Calculations on ZnP4 in P21/c with r²SCAN yield a K0 of 67 GPa. With r²SCAN, we obtain for SrLa2NiTe5 in #62 a mass per unit volume of 6.03 g cm⁻³, an energy above the convex hull of competing phases of 140 meV/atom and a cohesive energy of 4.26 eV per atom. Calculations on InGa2P3 in #44 with HSE06 yield a calculated smallest valence-to-conduction band separation at the same k-point of 2.17 eV. Calculations on NbTaMo4 in #65 with SevenNet-l3i5 (machine-learned potential) yield a min. optical phonon freq. at Γ (imag. as negative) of 120.7 1/cm. With r²SCAN, we obtain for SrMnRhO6 in #149 (at 300 K) a median mean free path of heat carriers of 17 nm, a median group velocity of heat-carrying phonons of 2.7 km/s and a median phonon scattering time for heat-carrying modes of 6.6 ps. With r2SCAN+rVV10, we obtain for SrSn2O5 in #62 a total magnetic moment per atom of 0.00 μB/atom. With r2SCAN+rVV10, we obtain for Rb2Y2Te3Se in #156 a volume per atom of 35.0 Å³/atom. Calculations on C14H13Cl2NO3 in #2 with r2SCAN+rVV10 yield a shortest H–O bond length of 1.03 Å, a shortest C–H bond length of 1.08 Å, a shortest C–O bond length of 1.26 Å, a shortest C–N bond length of 1.29 Å, a C–C nearest-neighbor distance of 1.38 Å and a shortest O–N bond length of 1.40 Å. With r2SCAN+rVV10, we obtain for R-3m Pt3Te4(0001) on R-3m KLuS2(0001) (remark: this method failed a lab check: work of separation) a W_sep of 0.395 J m-2. With r2SCAN+rVV10 with HSE06 band edges, we obtain for the FeCo(110)/MgO2H2(0001) interface (remark: this method failed a lab check: a barrier's change between two metals on one substrate) an electron injection barrier of 5.20 eV and a hole injection barrier of 1.34 eV. Calculations on a neutral F vacancy defect (2-fold site) in LiCaUF8 in #82 (33-atom cell) with PBEsol yield an average outward displacement of the defect's nearest neighbors of 0.179 Å and a maximum host-atom displacement of 1.110 Å. Calculations on interstitial O in amorphous Y2O3 (mean over sites) with HSE06 (remark: this method missed its lab check; a learned potential made the glass) yield an E_vert(-1→-2) referenced to the valence band maximum of 3.28 eV and a -1 → -2 charge transition level below the conduction band bottom, atoms fixed in the relaxed structure of charge state -1 of 1.92 eV. Calculations on NiSb(10-11) grown on SrGa4O7(110) with r2SCAN+rVV10 yield a minimum distance across the interface d_min of 1.83 Å and an interface dipole Δ of 0.55 eV. With r²SCAN, we obtain for an Al-for-Pt substitution (7-fold site) in Nb4Pt5Sn5 in #1 (1 in 10) a total spin moment per cell of 1 Bohr magnetons and a largest local magnetic moment (spin contribution) of 0.442 Bohr magnetons. With LDA, we obtain for VMoGe4 in Cmme a volume per atom of 14.2 Å³/atom. With r²SCAN, we obtain for C15 YbAl2 a zz component of the Yb electric-field-gradient tensor in its principal axis system of 0.00 ×10²¹ V/m², a zz component of the Al electric-field-gradient tensor in its principal axis system of 0.83 ×10²¹ V/m², an EFG asymmetry (Al) of 0.00, a magnitude of CQ(Al) of 2.93 MHz and a highest Al NQR frequency of 0.878 MHz. Calculations on a-Ta0.76Ti0.14Si0.1O2.38 with r2SCAN+rVV10 (remark: a learned potential made the glass; this method failed its lab check; its conductivities tend to be low) yield an Allen–Feldman thermal conductivity κAF at 300 K of 0.690 W/(m K) and a thermal diffusivity D at T = 300 K of 0.313 mm²/s. With LDA, we obtain for AlB2-type TaB2 in P6/mmm an isotropic shear modulus of 221 GPa, an orientation-averaged Young's modulus of 544 GPa, an effective isotropic Poisson ratio of 0.228, a second-order elastic constant C11 of 653 GPa, a second-order elastic constant C12 of 150 GPa and a second-order elastic constant C13 of 226 GPa. In experiments on TaB2 (P6/mmm), the shear modulus is 228 GPa (powder) and the Young's modulus is 551 GPa. Calculations on LiSrAlF6 in #163 with B3LYP yield a lattice parameter a of 5.121 Å and a lattice parameter c of 10.350 Å. In experiments on it, a = 5.084, c = 10.21 Å (LiCaAlF6 type). With HSE06, we obtain for a P-for-Si substitution in AgGaSiS4 in #82 an E(+/−) - E_VBM of 2.34 eV and an E_CBM - E(+/−) of 1.21 eV. Calculations on the Ge-Y pair (Ge_Al–Y_Al) in sapphire (Al2O3) with HSE06 (remark: Ge_Al–Y_Al(-3) may not be converged; some electrons of Ge_Al–Y_Al(-3) may be the host's own) yield a total magnetic moment in charge state -3 of 0 Bohr magnetons. With RPA+ on r2SCAN's orbitals, we obtain for interstitial S diffusion in AlAs (charge state -2) an E_mig for diffusion in three dimensions of 1.46 eV. Calculations on LiCe2HO3 in #71 with r²SCAN yield a local magnetic moment on Ce of 0.91 Bohr magnetons. With TASK, we obtain for YTiSbO6 in #149 a calculated offset of the lowest direct gap above the band gap from the TASK meta-GGA of 0.16 eV.